Formula, Symmetry, System, Theory, Remark, Result, lab value
Hf3VN4, "Pm-3m, cubic", -, DFT-PBEsol, not the ground state, K0 273 GPa, -
Ta3Ag, "Pm-3m, cubic", -, DFT-PBEsol, -, density of states N(E) averaged over approximately EF ± 0.2 eV 1.157 states/eV per atom; mean carrier speed at the Fermi energy 3.788 10⁵ m/s; unscreened plasma energy averaged over polarisation directions 5.869 eV; direction-averaged ρλ 6.635 10⁻¹⁶ Ω m², -
Cs3HfTe3I, "P63, hexagonal", -, r²SCAN+rVV10, -, "calculated smallest direct band-gap energy Eg,dir 0.65 eV", -
BiZnO3, "R3, rhombohedral", -, hybrid DFT (HSE06), -, magnetic moment 0.00 μ_B/atom, -
YOsIrB2, "F222, orthorhombic", NM calculation, DFT (r2SCAN), -, K0 209 GPa, -
BiSbSe2Te, R3m, "sheet, 2 layers", revPBE+D3(BJ), -, calculated band gap 0.59 eV, "bulk BiSbSe2Te (tetradymite solid solution, R-3m): band gap = 0.3 eV (77 K, scanning tunneling spectroscopy)"
LuAlB2O6, C2/c, -, DFT (r2SCAN), -, ΔEf -3.12 eV per atom, -
K2Pt3O8, C2/m, -, r²SCAN+rVV10, -, ΔEf -0.93 eV per atom, -
YbSb2O4Cl, P21/c, -, DFT (r2SCAN), -, site magnetic moment (max.) 0.90 μ_B; magnetization 0.00 T; energy by which FM order is favored over the best competing order -1 meV per magnetic atom, -
WGeSi, I4mm, -, SevenNet-l3i5 (machine-learned potential), -, min. optical phonon freq. at Γ (imag. as negative) 157.1 cm^-1, -
KCuMnF6, "C2/c, monoclinic", -, r²SCAN+U, -, magnetic moment 0.00 μ_B/atom, -
ZrAu4, "I4/m, tetragonal", -, DFT-PBE, -, ρ_calc 15.86 g/cm3; energy above the convex hull of competing phases 10 meV/atom; cohesive energy 4.11 eV per atom; electronic density of states at the Fermi level N(EF) 0.33 per eV per atom, -
YZnGa, P63mc, -, DFT (r2SCAN), -, magnetic moment 0.00 μ_B/atom, -
Co7NiCu2, "R-3m, rhombohedral", -, DFT (r2SCAN), the magnetic order is undecided, site magnetic moment (max.) 1.95 μ_B; magnetization 1.41 T; magnitude of the spin polarization at the Fermi level 55 %; energy by which FM order is favored over the best competing order 2 meV per magnetic atom, -
ZnAl, "R-3m, rhombohedral", "+3% biaxial strain parallel to (0001), zero out-of-plane strain", PBE+D3, -, density of states N(E) averaged over approximately EF ± 0.2 eV 0.313 states/eV per atom; mean carrier speed at the Fermi energy 14.39 10⁵ m/s; strain energy per atom 15.41 meV/atom; avg. in-plane stress (+ = tension) 4.517 GPa, -
CsC8P, Pnma, -, r²SCAN+rVV10, -, K0 46 GPa, -
tetragonal double perovskite Sr2GaSbO6, -, -, "r²SCAN, with polar phonons by Feynman's polaron", -, effective mass of the large electron polaron 0.400 mₑ, -
antifluorite dilithium selenide, "Fm-3m, cubic", under uniaxial strain of -1.6% in the [001] direction, PET-OMAD-S (machine-learned potential), -, strain energy per atom 0.759 meV/atom; uniaxial tensile stress (negative in compression) -0.883 GPa, -
BaMg3Se4, "P63/mmc, hexagonal", -, DFT-PBE, -, ΔEf -1.37 eV per atom, -
MgAs2, "I4122, tetragonal", -, r²SCAN+rVV10, -, magnetic moment 0.00 μ_B/atom, -
Ge2TeSe, "R-3m, rhombohedral", "gap: G0W0, wavelength: 1064, thickness: 500", "an independent-particle absorption spectrum (r²SCAN, shifted to G0W0's gap)", -, calculated offset of the absorption edge above Eg 0.44 eV; absorption coefficient at 1064 nm 10.78 per μm; refractive index at 1064 nm 4.96; birefringence value (Δn) at λ = 1064 nm 1.527, -
GST-124, "R3m, rhombohedral", -, r²SCAN+D4, -, "m*_DOS,e 2.03 mₑ; minimum energy separation to the next conduction band for states near the CBM 0.00 eV; minimum directional electron effective mass 0.19 mₑ; m*e along the heaviest axis 1.14 mₑ; energy of the next band above the CBM at the same k-point, relative to the CBM 0.13 eV; hole DOS mass 0.67 mₑ", -
TiGe2O6, Pnnm, -, DFT (r2SCAN), -, ρ_calc 5.51 g/cm3; energy above the convex hull of competing phases 10 meV/atom; cohesive energy 5.59 eV per atom, -
NbBe3, R-3m, -, DFT-PBE, -, shear modulus G 127.1 GPa; elastic modulus 299 GPa, -